Simulation summary

HSE06 hybrid DFT predicts that SrLa4Al4TiO15 (Cmmm, No. 65) has a computed band gap of 4.23 eV. r²SCAN+rVV10 predicts that Cs2Mo3As3 (P-6m2) has an ε_1 at 633 nm of 18 and an optical dielectric constant (imaginary part, 633 nm) of 10. r2SCAN meta-GGA gives CaAlSn2 (I4/mmm) a plasma frequency of 4.50 eV, a root-mean-square Fermi velocity of 8.18 ×10⁵ m/s, a product of electrical resistivity ρ and carrier mean free path λ of 22.1 ×10⁻¹⁶ Ω m², a min. plasma freq. of 1.65 eV, a highest plasma frequency ω_p in any direction of 5.39 eV and a figure of merit ρλ along the optimal transport axis of 15.7 ×10⁻¹⁶ Ω m². r²SCAN+rVV10 with HSE06 band edges predicts that a Ge2As2Te5(0001)/SrCuAs(11-20) heterostructure, coincidence cell 2 has a valence band discontinuity ΔE_v (positive if higher in Ge2As2Te5) of -0.318 eV and a conduction band discontinuity ΔE_c (positive if higher in Ge2As2Te5) of -0.391 eV. r²SCAN and r²SCAN+rVV10 gives Sr2ZnSbP (Cmc2_1, No. 36) a refractive index n_a (E ∥ a) of 3.141, a refractive index for light polarized along the b axis of 2.814 and a n_c of 2.876. Measurements on Sr2FeWO6 (P21/c) find an ordered moment of 3.86 μB (for Fe, 10 K, neutron powder diffraction). PBEsol+SOC predicts that Sr2FeWO6 (Fm-3m) has a DOS within ~0.2 eV of E_F of 0.202 states/eV per atom, a largest atomic spin magnetic moment of 3.659 Bohr magnetons and a largest magnitude of the atomic orbital moment μ_L of 0.086 Bohr magnetons. DFT-LDA predicts that ordered Cd0.2Hg0.4Zn0.4Se(010) surface (Imm2, No. 44) (d_slab = 4.2 Å) has a CBM depth below vacuum of 3.92 eV. r2SCAN meta-GGA predicts that Y2Au3Si (Pmm2) has an ε_1 at 633 nm of -3.6 and an optical dielectric constant (imaginary part, 633 nm) of 16. r2SCAN meta-GGA predicts that the ruthenium–zinc anti-site defect pair in Ru9Zn7Sb8 (Fm-3m, No. 225) (charge: 0) has a close anti-site pair energy of 0.97 eV. r2SCAN meta-GGA gives ordered WVGe1.5Si2.5 (P4mm, No. 99) a bulk resistivity at room temperature of 18.1 μΩ cm. r2SCAN meta-GGA predicts that tetragonal BaBi4Ti4O15 has a Bader volume averaged over Ba sites of 19.7 Å³, a Bader volume averaged over Bi sites of 17.8 Å³, a Bader volume averaged over Ti sites of 6.7 Å³ and a Bader volume averaged over O sites of 12.3 Å³. r²SCAN+rVV10 with HSE06 band edges predicts that a PtP2(110)/SrBiO3(010) heterostructure has a valence band discontinuity ΔE_v (positive if higher in PtP2) of 0.118 eV and a conduction band discontinuity ΔE_c (positive if higher in PtP2) of 0.785 eV. r²SCAN+rVV10 gives Rb2AgBrCl6 (I4/mmm, No. 139) a Bader volume averaged over Rb sites of 31.2 Å³, a Bader volume averaged over Ag sites of 16.0 Å³, a Bader volume averaged over Br sites of 20.9 Å³ and a Bader volume averaged over Cl sites of 31.7 Å³. r2SCAN meta-GGA predicts that PtAlCrO6 (P4_2nm, No. 102) has an elastic tensor component C11 of 317 GPa, an elastic tensor component C12 of 236 GPa, an elastic tensor component C13 of 161 GPa, an elastic tensor component C33 of 500 GPa, an elastic tensor component C44 of 134 GPa and an elastic tensor component C66 of 231 GPa. r2SCAN meta-GGA gives AuIn (Pnma, No. 62) a reflectance at 450 nm of 80 %, a reflectance at 550 nm of 79 %, a reflectance at 633 nm of 80 % and a reflectance at 650 nm of 80 %. r²SCAN+rVV10 gives Ba3As4 (Fdd2, No. 43) a formation energy per atom of -1.21 eV/atom. HSE06 hybrid DFT gives Nb2WMo8(001) surface (C2/m, No. 12) (d_slab = 20.4 Å) a work function of 3.58 eV. r2SCAN meta-GGA predicts that Ta2ZrTiN4 (P3m1) has a DOS within ~0.2 eV of E_F of 0.336 states/eV per atom. DFT (PBEsol) predicts that SrAu2GeS4 (I222, No. 23) has a directionally averaged hole effective mass (harmonic mean) of 0.459 m_e and a median optical transition energy of 4.816 eV. r²SCAN+U predicts that Co2(AsO4)Cl (P2_1/m, No. 11) has an energy above the convex hull of 0.0 meV atom⁻¹ and a D_calc of 4.30 g cm⁻³. r2SCAN meta-GGA predicts that AgAu2Al2 (P-1) has a spectral width of the indefinite-permittivity range of 0.00 eV and a mean imaginary part of the interband dielectric function from 800 to 2500 nm of 42. DFT (PBEsol) gives HfTa4C3N (Cm, No. 8) (uniaxial strain ∥ [100]: -0.5%) an optical reflectance for 589 nm light of 58.75 %, a refractive index at a wavelength of 589 nm of 3.236, an absorption index k at 589 nm of 3.666, a refractive index at a wavelength of 193 nm of 2.199 and an absorption index k at 193 nm of 1.930. r2SCAN meta-GGA predicts that Ca2ZnP2 (Cmc21) (at 300 K) has a median mean free path of heat-carrying phonons of 32 nm, a median group velocity of heat-carrying phonons of 3.1 km/s and a thermal-conductivity-weighted median phonon lifetime of 8.2 ps. TM predicts that SrMg2SbBi (P3m1, No. 156) has a formation energy per atom of -0.66 eV/atom. r2SCAN meta-GGA gives Ca3YZr2As6 (C2/m, No. 12) an elastic tensor component C44 of 54.2 GPa, an elastic tensor component C55 of 53.7 GPa, an elastic tensor component C66 of 44.3 GPa, an elastic tensor component C15 of -19.2 GPa, an elastic tensor component C25 of 19.7 GPa and an elastic tensor component C35 of 0.1 GPa. r2SCAN meta-GGA gives CuPtTeO6 (C2/c, No. 15) a total magnetic moment per atom of 0.00 μB/atom. r2SCAN meta-GGA predicts that CaMn3Ge2 (P63/mmc) has an interband ε_2 at 0.5 eV of 30, an interband ε_2 at 0.75 eV of 16, an interband ε_2 at 1 eV of 16, an interband ε_2 at 1.25 eV of 16, an interband ε_2 at 1.5 eV of 14 and an interband ε_2 at 2 eV of 12. r2SCAN meta-GGA gives Zr4In2N(001) surface (I4_1/amd, No. 141) (d_slab = 13.8 Å) a work function of 3.88 eV. HSE06 + SOC gives holes in β-TaON (P21/c) an absolute Seebeck coefficient S(T = 900 K) at doping level N = 1e+18 cm⁻³ of 839 μV/K, an absolute Seebeck coefficient S(T = 900 K) at doping level N = 1e+19 cm⁻³ of 641 μV/K, an absolute Seebeck coefficient S(T = 900 K) at doping level N = 1e+20 cm⁻³ of 443 μV/K and an absolute Seebeck coefficient S(T = 900 K) at doping level N = 1e+21 cm⁻³ of 248 μV/K. PBEsol + SOC gives Hf4AlSnC2 (P-6m2, No. 187) a ħΩ_p of 4.0 eV, a Fermi velocity v_F (rms) of 0.59 ×10⁶ m/s, an ω_log of 20 meV, a ħω̄_2 of 30 meV, an EPC constant λ × second moment of the phonon energy ⟨ω²⟩ of 230 meV² and an energy below which phonons contribute 50% of the EPC constant λ of 18 meV. vdW-DF2 gives TiMo3V2N6 (P3m1, No. 156) a computed band gap of 0.00 eV. r2SCAN meta-GGA gives D019 PuGa3 a closest Ga–Ga contact distance of 2.77 Å and a distance between the nearest plutonium and gallium atoms of 3.04 Å.